DFT results

DFT (PBEsol) predicts that Ca1 O8 Sb2 Sn1 [Cmmm] (remark: doubtful: it relaxed to a cell whose proportions differ from the given one's by over 8%; without LO-TO splitting) has a highest Γ-point phonon frequency of 739 cm-1.
DFT (PBEsol) gives Cl1 Sb1 Sr4 Te2 [I4/mmm] ((100) plane strained biaxially by +2.4%) (remark: without LO-TO splitting) a highest Γ-point phonon frequency of 147 cm-1.
r2SCAN meta-GGA gives mercuric hexafluorosilicate (HgSiF₆) [R3̄] (remark: without LO-TO splitting) a highest Γ-point phonon frequency of 697 cm-1.
r2SCAN meta-GGA predicts that H1 O5 Rb5 Si1 [C2/m] (remark: without LO-TO splitting) has a highest Γ-point phonon frequency of 3785 cm-1.
DFT (PBEsol) gives Ge1 Si4 Sn1 [P3m1] (remark: without LO-TO splitting) a highest Γ-point phonon frequency of 471 cm-1.
r2SCAN meta-GGA gives Ba4 In6 O13 [Iba2] (remark: without LO-TO splitting) a highest Γ-point phonon frequency of 730 cm-1.
r2SCAN meta-GGA gives ordered Ba₁.₅Ca₀.₅Sn [Ibam] (remark: without LO-TO splitting) a highest Γ-point phonon frequency of 190 cm-1.
PET-OMAD-S (machine-learned potential) predicts that Ag1 Ca2 [I4/mcm] (remark: without LO-TO splitting) has a highest Γ-point phonon frequency of 179 cm-1.
r²SCAN+rVV10 predicts that Au2 Ba1 S4 Si1 [I222] (remark: without LO-TO splitting) has a highest Γ-point phonon frequency of 507 cm-1.
r2SCAN meta-GGA predicts that Ti4Ni2O [Fd-3m] (remark: without LO-TO splitting) has a highest Γ-point phonon frequency of 480 cm-1.
r2SCAN meta-GGA gives B3 K2 O8 Sb1 [P2₁/c] (remark: without LO-TO splitting) a highest Γ-point phonon frequency of 1390 cm-1.
r2SCAN meta-GGA gives F6 Mg1 Rh1 [R3̄] (remark: without LO-TO splitting) a highest Γ-point phonon frequency of 629 cm-1.
DFT-LDA gives InGaPSb [P3m1] (remark: without LO-TO splitting) a highest Γ-point phonon frequency of 341 cm-1.
r²SCAN+rVV10 predicts that Ge1 Hf1 Se3 [Pnma] (remark: without LO-TO splitting) has a highest Γ-point phonon frequency of 240 cm-1.
r2SCAN meta-GGA gives Lu3CuO6 [P-1] (+3% uniaxial strain along [100], other dimensions held) (remark: without LO-TO splitting) a highest Γ-point phonon frequency of 631 cm-1.
PET-MAD-S 1.6 (machine-learned potential) gives Be1 K1 P1 [P6̄m2] (remark: without LO-TO splitting) a highest Γ-point phonon frequency of 598 cm-1.
r²SCAN+D3(BJ) predicts that rhombohedral sulphur [R3̄] (at a pressure of 1 GPa) (remark: without LO-TO splitting) has a highest Γ-point phonon frequency of 474 cm-1. In the lab, S (R-3) at ambient pressure shows a highest zone-centre phonon of 471 cm⁻¹ (183 K, Raman).
r²SCAN+U predicts that trirutile iron tellurate (remark: without LO-TO splitting) has a highest Γ-point phonon frequency of 762 cm-1. Experimentally, it has a highest zone-centre phonon of 785 cm⁻¹ (inverse trirutile, ceramic, Raman spectroscopy).
GFN1-xTB (tight binding) predicts that ordered In₀.₆Ga₀.₄P [I4̄m2] (remark: without LO-TO splitting) has a highest Γ-point phonon frequency of 371 cm-1.
r2SCAN meta-GGA predicts that kappa-Ga2O3 [Pna21] (remark: without LO-TO splitting) has a highest Γ-point phonon frequency of 776 cm-1. Experimentally, Ga2O3 (orthorhombic kappa (epsilon), Pna21) has a highest zone-centre phonon of 782.3 cm⁻¹ (film, 293 K, polarized micro-Raman).
CHGNet 0.3.0 (machine-learned potential) gives Mg1 Rh2 Ta1 [Fm3̄m] (remark: without LO-TO splitting) a highest Γ-point phonon frequency of 209 cm-1.
r2SCAN meta-GGA predicts that Ga1 Pt1 Zr1 [P6₃/mmc] (remark: without LO-TO splitting) has a highest Γ-point phonon frequency of 252 cm-1.
HSE06 hybrid DFT predicts that Ti3GaB [Pm-3m] (remark: without LO-TO splitting) has a highest Γ-point phonon frequency of 749 cm-1.
r2SCAN meta-GGA predicts that Be1 Mg1 P4 Sn2 [I4̄2m] (cell parameters taken from BeMgSn₂As₄) (remark: without LO-TO splitting) has a highest Γ-point phonon frequency of 434 cm-1.